- CaHg3BrF in P4/nmm, tetragonal: r2SCAN volumetric mass density 8.17 g/cc, crystal binding energy relative to isolated atoms 2.57 eV/atom, electronic density of states at the Fermi level N(EF) 0.09 per eV per atom
- Hf2Pd in I4/mmm, tetragonal: r2SCAN real part of the dielectric constant at a wavelength of 633 nm -4.1, imaginary dielectric function ε2(633 nm) 31
- Ba5Pb3Cl in C2/m: r2SCAN plasma energy ħω_p 0.78 eV, vF,rms 2.98 ×10⁵ m/s, product of electrical resistivity ρ and carrier mean free path λ 244 ×10⁻¹⁶ Ω m², minimum unscreened plasma frequency 0.57 eV, largest intraband plasma frequency 0.90 eV, resistivity scaling figure of merit ρλ for the best axis 192 ×10⁻¹⁶ Ω m²
- Mg4Ir7As6 in Im-3m, cubic: r2SCAN imaginary part of the dielectric constant due to interband transitions at 3 eV 13, imaginary part of the dielectric constant due to interband transitions at 5 eV 7.1
- Mg12Be12Al3Si22P47 in P1, triclinic: LAK energy relative to the most stable decomposition products 91 meV per atom
- (100)-oriented SrCu2SiS4 surface in I-42m, tetragonal, 6.1 Å film: SG4 theoretical lowest direct band-gap energy E_dir 1.546 eV [experiment: bulk SrCu2SiS4 (P31): smallest direct gap = 3.4 eV (powder, diffuse reflectance)]
- Zr2As2TeS in Imm2, orthorhombic: r2SCAN imaginary part of the dielectric constant due to interband transitions at 3 eV 12, imaginary part of the dielectric constant due to interband transitions at 5 eV 13
- amorphous Si73Al27 oxide: r2SCAN with HSE06's shift (remark: a learned potential made the glass) theoretical optical band gap (Tauc) 6.706 eV, optical constant n at 633 nm 1.508
- NaAuBr4 in P21/c: r2SCAN+rVV10 volume per atom 28.7 Å3/atom
- HfNb3Sn2 in Amm2, orthorhombic: HSE06 min. optical phonon freq. at Γ (imag. as negative) 86.42 1/cm
- Y4C2SBrCl in P63mc, hexagonal: HSE06 theoretical E_gap 1.13 eV
- YMoGa in P4/nmm, tetragonal: PBEsol mean density of states in a window of roughly ±0.2 eV centred on EF 0.704 states/eV per atom, spin polarisation of the electronic states near the Fermi level 20.30 %, highest spin magnetic moment among all atomic sites 0.214 Bohr magnetons